First-principles data

Compound, Symmetry, Case, Functional, Remark, Result, experimental value
AuInSe2, "P-421m, tetragonal", -, r2SCAN meta-GGA, -, hole effective mass in the Fröhlich model 1.6 m0; me* (Fröhlich model) 0.61 m0, -
Sc3Cu2Ga, "P-3m1, trigonal", -, r2SCAN meta-GGA, -, "optical dielectric constant (real part, 633 nm) 1.3; optical dielectric constant (imaginary part, 633 nm) 13", -
Hf3ZrZn8, "P3m1, trigonal", -, r2SCAN meta-GGA, -, bulk modulus 120 GPa, -
Ba4BiI3, "P2/c, monoclinic", -, r2SCAN+rVV10, -, bismuth electric field gradient (Vzz) -4.89 ×10²¹ V/m²; Bi quadrupolar asymmetry parameter ηQ 0.49; absolute value of eQV_zz/h at the bismuth nucleus 49.9 MHz; position of the highest-frequency peak in the bismuth NQR spectrum 8.15 MHz, -
SrIrGe, "P63/mmc, hexagonal", -, r2SCAN meta-GGA, -, bandwidth of hyperbolic dispersion 0.20 eV; interband ε2 averaged over 800–2500 nm 10, -
Cd4Te3Se, P-43m, -, HSE06 hybrid DFT, -, calculated E_gap 1.44 eV, -
La3IrAu, "P-1, triclinic", -, r2SCAN meta-GGA, -, number of electrons in occupied 5d states per La atom 2.2; centre of gravity of the occupied La 5d states with respect to the Fermi energy -2.06 eV; number of electrons in occupied 4f states per La atom 0.2; centre of gravity of the occupied La 4f states with respect to the Fermi energy -2.11 eV; number of electrons in occupied 5d states per Ir atom 7.9; centre of gravity of the occupied Ir 5d states with respect to the Fermi energy -2.79 eV, -
CsSrNbSe4, "P21/m, monoclinic", -, r2SCAN+rVV10, -, calculated direct gap Eg^dir 2.03 eV, -
Mg2Cu4Al3, "Cmce, orthorhombic", -, r2SCAN meta-GGA, -, Im ε_inter at ħω = 3 eV 13; Im ε_inter at ħω = 5 eV 4.2, -
Cs3Pb2F9, "P-3m1, trigonal", -, HSE06 hybrid DFT, -, calculated E_gap 0.00 eV, -
La2MoO5, "P4/m, tetragonal", -, r2SCAN meta-GGA, -, clamped-ion permittivity ε∞ computed with the r2SCAN functional 4.99, -
Fe5Ge, "P-3m1, trigonal", -, DFT (PBEsol), -, mean density of states in a window of roughly ±0.2 eV centred on EF 0.820 states/eV per atom; spin polarization ratio near the Fermi energy -23.09 %; maximum spin magnetic moment on a single atom 2.366 μ_B; MAE (positive for easy axis) -0.012 meV/atom; magnetocrystalline anisotropy energy per unit volume (positive values favor an easy axis) -0.178 MJ/m³; orbital magnetic moment of the most magnetic element 0.041 μ_B, -
"largely disordered Al3Ir gate electrode on a-Al2O3, with 2 O/nm² at the interface", -, -, r2SCAN meta-GGA, a learned potential made the glass; this method failed its lab check, effective work function 3.650 eV, -
Ba2PtZn3Sn4, "P-4m2, tetragonal", -, r2SCAN meta-GGA, -, interband ε2 averaged over 800–2500 nm 34, -
Hf4Ga3Al, "Pmm2, orthorhombic", -, r2SCAN meta-GGA, -, elastic constant C44 71.1 GPa; elastic constant C55 60.4 GPa; elastic constant C66 143 GPa, -
La2SbSe, P4/mmm, -, AM05, doubtful: it includes the strain energy of another functional's geometry, total energy with respect to the R-3m-ordered phase 10.73 meV/atom, -
Sc2Te3, "Fddd, orthorhombic", Li interstitial defect, r2SCAN+rVV10 with HSE06 band edges, -, E(+/0) - E_VBM 0.59 eV; E_CBM - E(+/0) 0.01 eV, -
Y2Si4N7, Cm, -, HSE06 hybrid DFT, -, calculated E_gap 1.06 eV, -
Na3InP2, "P21/c, monoclinic", -, r2SCAN meta-GGA, -, energy above the hull (EAH) 0.0 meV/atom; atomization energy per atom 2.61 eV/atom; calculated density 3.10 g/cm³, -
Ca2Zn2P3, "C2/m, monoclinic", -, r2SCAN meta-GGA, -, u_rms(Ca) along a at 298 K 0.096 Å; b-axis RMS displacement of Ca at 298 K 0.093 Å; 298 K rms displacement ⟨u_c²⟩^(1/2) of calcium atoms 0.086 Å; u_rms(Zn) along a at 298 K 0.102 Å; b-axis RMS displacement of Zn at 298 K 0.093 Å; 298 K rms displacement ⟨u_c²⟩^(1/2) of zinc atoms 0.095 Å, -
BaRu2O6, "Pbam, orthorhombic", -, r2SCAN meta-GGA, -, CBM effective mass 3.10 m0, -
Nb6WSn, Pm-3, -, r2SCAN meta-GGA, -, lightness (L*) 82; CIELAB red-green coordinate a* 0.00; CIELAB b* 2; CIELAB chroma C* 2, -
CoGa2 (0 0 1), "Cmcm, orthorhombic", slab thickness = 6.9 Å, r2SCAN meta-GGA, -, surface energy σ 1.42 J m-2, -
C13H11Cl2N3O3, "P21, monoclinic", -, r2SCAN+rVV10, -, valence-band separation Ev1 − Ev2 0.00 eV, -
Li2Ga7, "Cm, monoclinic", -, r2SCAN meta-GGA, -, r²SCAN energy gap without spin-orbit interaction 0.21 eV, -
Gd3NTe3 (1 0 0), "Cmce, orthorhombic", -, r2SCAN+rVV10, -, surface energy σ 0.58 J m-2, -
CaCu2O3, "Cmmm, orthorhombic", -, r2SCAN and HSE06, -, ion-clamped dielectric constant 4.76; ε_ionic 6.88; optical refractive index 2.18; optical birefringence 0.581; sub-bandgap reflectance 0.138; electronic polarizability αe 9.44 Å³ per formula unit, -
SrGa2Te4, "I422, tetragonal", -, r2SCAN and r2SCAN+rVV10, signs depend on the cell's orientation, clamped-ion electro-optic coefficient r41 0.00 pm/V, -
KLaZrO4, "P-421m, tetragonal", -, r2SCAN meta-GGA, -, energy above the hull (EAH) 3 meV/atom; atomization energy per atom 6.44 eV/atom; calculated density 4.92 g/cm³, -
Ca3Au4Ga4, Immm, -, r2SCAN meta-GGA, -, D(EF) with spin-orbit interaction 0.40 per eV per atom, -
PbCd(CO3)2, "R-3, rhombohedral", -, r2SCAN+SOC, -, spin splitting of the valence band 0.00 meV; spin-splitting parameter α of the valence band 0.00 eV Å; CB spin splitting 0.00 meV; spin-splitting coefficient α for conduction electrons 0.00 eV Å, -
orthorhombic MoF6, -, +1.5% uniaxial deformation along [001], r2SCAN+D3(BJ), "doubtful: the pseudopotential, basis or grid may have caused an error", a-axis length 9.166 Å; cell parameter along the b axis 8.383 Å; unit cell dimension c 4.948 Å; calculated density 3.668 g/cm³, "MoF6 (Pnma): a = 9.559, b = 8.668, c = 5.015 Å (diffraction, on the paper's own axes); unstrained MoF6 (orthorhombic, Pnma): density 3.27 g/cm³ (237 K)"